Calculations on monoclinic K2CoBr2F2 (C2/m) with r²SCAN+U yield a Vzz(F) of 7.06 ×10²¹ V/m² and a fluorine electric field gradient (EFG) asymmetry parameter of 0.36.

With HSE, we obtain for cubic Cs2PbCdBr6 (Fm-3m) a computed bandgap of 2.61 eV.

Calculations on an Au electrode on amorphous SiO2 with r²SCAN with HSE06 band edges (remark: a learned potential made the glass; doubtful) yield an EF − Ev at the interface of 4.34 eV.

With r²SCAN+U, we obtain for triclinic MgTi3V5O16 (P1) an energy above hull (E_hull) of 106 meV/atom and a theoretical density of 4.17 g/cm3.

With r²SCAN+rVV10, we obtain for orthorhombic NaYUS4 (Imma) a computed smallest direct gap of 0.69 eV and a computed SOC-corrected band gap of 0.45 eV.

Calculations on tetragonal W5Al8 (I4/m) with r²SCAN yield a computed bandgap of 0.00 eV.

Calculations on Ga2SbSe4 (P4/nnc) with r²SCAN+rVV10 with HSE06 band edges yield a Fermi-level limit for hole doping measured upward from the top of the valence band of 0.42 eV and an n-type doping limit below the CBM of 1.01 eV.

Calculations on trigonal FeZnSb2 (P-3m1) with r²SCAN yield a DOS(EF) (with SOC) of 0.56 per eV per atom.

With r²SCAN+rVV10, we obtain for In0.11Ge0.33Te0.56 glass (remark: a learned potential made the glass) a mass per unit volume of 5.61 g/cm3.

Calculations on monoclinic Ge3AsP2 (C2/m) with r²SCAN+rVV10 (remark: without LO-TO splitting) yield a highest Γ-point phonon frequency of 375 cm^-1.

With r²SCAN, quasi-harmonic to first order, we obtain for PaFeAl2 (Cmcm) a mean linear thermal expansion coefficient at 300 K from r2SCAN of 9.09 ×10⁻⁶ K⁻¹, a mean linear CTE (300–1000 K, r2SCAN) of 9.8 ×10⁻⁶ K⁻¹, a Grüneisen γ (300 K, r²SCAN) of 1.33 and a thermal pressure coefficient αK_T at 300 K calculated with r²SCAN of 2.97 MPa/K.

With GGA-PBEsol, we obtain for rhombohedral Ba3In4O9 (R3) a mean atomic volume of 15.3 Å^3/atom.

Calculations on an yttrium antisite on the copper site in tetragonal YCuOSe (P4/nmm) with r²SCAN with HSE06 band edges yield a ZPL energy for hole capture by the +1 charge state of 1.34 eV, a relaxation energy for hole capture in charge state +1 of 0.45 eV, an average phonon energy ⟨ħω⟩ for hole trapping at a defect of charge +1 of 19 meV, a lower limit of the Huang-Rhys parameter for hole capture at q = +1 of 23.4, a classical NMP hole-capture barrier (initial charge state +1) of 0.43 eV and a photoluminescence peak energy for radiative recombination of a valence-band hole with the defect in charge state +1 of 0.88 eV.

Calculations on Ti63Bi (Fmm2) with r²SCAN yield a bulk modulus K of 117 GPa.

Calculations on Na3Li3ZnF8 (R-3m) with r²SCAN yield a ΔE(VB1–VB2) of 0.00 eV.

With r²SCAN, we obtain for La2Pd4Zn3Al (P-4m2) a DOS at the Fermi level of 0.52 per eV per atom.

With r²SCAN, we obtain for Al_Si substitutional impurity at the CoSi2(111)∥Si(111) interface, type-A orientation (1.95×10¹⁴ cm⁻²) (remark: the contact is strongly strained; an idealized interface; this method failed its lab check) an energy relative to the main interface site (Si site, third atomic layer of CoSi2) of 0.29 eV and an energy at the Si site in bulk CoSi2 relative to the main interface site of 0.50 eV.

Calculations on amorphous Si57Sr26Mg17 oxide with HSE (remark: a learned potential made the glass) yield a computed bandgap energy with band tails included of 5.446 eV.

Calculations on tetragonal SrMg2AuGe (I4mm) with r²SCAN yield a 5d orbital population per Au atom (occupied states) of 9.8, a centroid of the occupied Au 5d PDOS (EF = 0) of -4.88 eV, a 4s orbital population per Ge atom (occupied states) of 1.7, a centroid of the occupied Ge 4s PDOS (EF = 0) of -8.20 eV, a 4p orbital population per Ge atom (occupied states) of 4.2 and a centroid of the occupied Ge 4p PDOS (EF = 0) of -1.91 eV.

Calculations on Al on Ge's site in stannite Cu2HgGeS4 (I-42m) (in the growth that favours it most) with r²SCAN with HSE06 band edges yield a formation energy (charge 0, Fermi level at VBM) of 0.96 eV and a formation energy (charge -1, Fermi level at VBM) of 0.99 eV.

Calculations on YFeScCrN4 (P21212) with r²SCAN yield a mean atomic volume of 11.1 Å^3/atom.

Calculations on tetragonal NdZnAsO (P4/nmm) with HSE (remark: 4f levels left out) yield a computed bandgap of 1.61 eV. Experimentally, it has a band gap of 1.9 eV (optical).

With r²SCAN, we obtain for tetragonal ZrTaNb (I4mm) a 4d orbital population per Zr atom (occupied states) of 3.1, a centroid of the occupied Zr 4d PDOS (EF = 0) of -1.50 eV, a 5d orbital population per Ta atom (occupied states) of 4.0, a centroid of the occupied Ta 5d PDOS (EF = 0) of -1.55 eV, a 4d orbital population per Nb atom (occupied states) of 4.4 and a centroid of the occupied Nb 4d PDOS (EF = 0) of -1.57 eV.

With PET-OMat-S (machine-learned potential), we obtain for monoclinic Bi3AsSe2 (C2/c) (remark: doubtful: it relaxed to a cell whose proportions differ from the given one's by over 8%) a GH of 16.14 GPa, a VRH Young's modulus of 43.50 GPa, a Voigt-Reuss-Hill Poisson ratio ν_VRH of 0.348, a polycrystalline longitudinal sound velocity of 2.858 km/s, a transverse acoustic velocity vT in polycrystalline form of 1.381 km/s and a Debye temperature from elastic wave velocities of 152.0 K.